We ran r2SCAN+rVV10 on CaCd2Sb2 [P-3m1] and found that its shear modulus is 23.2 GPa, its modulus of elasticity in tension is 59.7 GPa, its Poisson ratio is 0.29, its density ρ is 5.94 g/cm³, its bulk modulus is 46.3 GPa and its AU is 0.28.

We ran r2SCAN meta-GGA on C-type Tm₂Si₂O₇ and found that its second-order elastic constant C44 is 89.0 GPa, its second-order elastic constant C55 is 93.6 GPa, its second-order elastic constant C66 is 60.3 GPa, its second-order elastic constant C15 is -21.9 GPa, its second-order elastic constant C25 is 42.7 GPa and its second-order elastic constant C35 is 15.1 GPa.

When Mo1 N1 [Pm-3m, cubic] is calculated with r2SCAN meta-GGA, the absolute value of eQV_zz/h at the nitrogen nucleus is 0.592 MHz and the max. NQR freq. (N) is 0.444 MHz.

When Br1 F6 K1 [R-3m, rhombohedral] is calculated with DFT (PBEsol), the elastic stiffness coefficient c33 is 35.84 GPa, the elastic stiffness coefficient c44 is 6.49 GPa, the Poisson's ratio (Voigt–Reuss–Hill average) is 0.326, the longitudinal wave speed cL in a polycrystal is 2.900 km/s, the polycrystalline transverse sound velocity is 1.474 km/s and the Debye temperature ΘD from the average sound velocity is 197.6 K.

We ran r2SCAN+rVV10 on C₈H₆O₂N₂S₄ [P-1, triclinic] and found that its calculated min. direct gap is 1.31 eV.

When a zinc monovacancy in O4 Si1 Zn2 [I-42d, tetragonal] (in the growth that favours it most) is calculated with r2SCAN with HSE06 band edges (remark: further charges may be stable), the defect formation energy E^f for a mid-gap Fermi level is 3.52 eV.

We ran r2SCAN meta-GGA on Fe1 Ga2 S4 [I-42m, tetragonal] and found that its ΘCW is -90 K. When Fe1 Ga2 S4 (P-3m1) is measured, the Curie-Weiss temperature is -160 K (from the magnetic susceptibility).

We ran r2SCAN meta-GGA on Ba4 La2 O12 Ru1 Sb1 [C2/m, monoclinic] (at 300 K) and found that its lattice thermal conductivity κL in the a direction is 1.5 W m-1 K-1, its phonon thermal conductivity along b is 1.4 W m-1 K-1 and its LTC along the c-axis is 1.4 W m-1 K-1.

When Cs3 Er2 Pu1 S6 [C2/m, monoclinic] is calculated with r2SCAN+rVV10, the electron band mass is 12.00 m_e.

When Ni9 Pt2 Sb1 [P4/mmm, tetragonal] is calculated with r2SCAN meta-GGA, the Drude plasma energy ħΩ_p is 4.53 eV, the root-mean-square Fermi velocity is 2.90 ×10⁵ m/s, the ρλ is 9.83 ×10⁻¹⁶ Ω m², the lowest plasma frequency ωp is 4.13 eV, the maximum plasma energy ħω_p is 4.73 eV and the resistivity scaling figure of merit ρλ for the best axis is 8.70 ×10⁻¹⁶ Ω m².

We ran r2SCAN meta-GGA on HfNi2Pt [P4/mmm] (remark: metallic, and in good metals electrons carry most of the heat) and found that its B/G is 2.10, its longitudinal acoustic velocity is 4.89 km/s, its transverse acoustic velocity is 2.64 km/s, its mean acoustic wave velocity is 2.95 km/s, its Debye characteristic temperature is 366 K and its minimum lattice thermal conductivity is 0.98 W m-1 K-1.

When In1 Ir5 Ta4 [Pmmm, orthorhombic] is calculated with r2SCAN meta-GGA, the Ta 5d orbital occupancy per atom is 3.9, the occupied Ta 5d band centre relative to EF is -3.09 eV, the Ir 5d orbital occupancy per atom is 7.9, the occupied Ir 5d band centre relative to EF is -3.36 eV, the In 5s orbital occupancy per atom is 1.0 and the occupied In 5s band centre relative to EF is -7.14 eV.

We ran r2SCAN meta-GGA on Be2SeS [P-4m2] and found that its atomic volume is 16 Å³ per atom.

When Bi1 Pb1 Pd2 [Cm, monoclinic] is calculated with r2SCAN meta-GGA, the Pd 4d orbital occupancy per atom is 9.4, the occupied Pd 4d band centre relative to EF is -2.90 eV, the Pb 6s orbital occupancy per atom is 1.7, the occupied Pb 6s band centre relative to EF is -8.34 eV, the Pb 6p orbital occupancy per atom is 2.3 and the occupied Pb 6p band centre relative to EF is -3.13 eV.

When the (110) surface plane of Ag3 In1 O8 P2 [C2/m, monoclinic] (top layer AgO (out of AgPO), then P (out of AgPO) and 2 O, from the bulk band edges) is calculated with HSE06 hybrid DFT, the surface ionization energy is 7.4 eV.

We ran r2SCAN+rVV10 on Bi1 Se2 [C2/m, monoclinic] and found that its atomic volume is 28 Å³ per atom.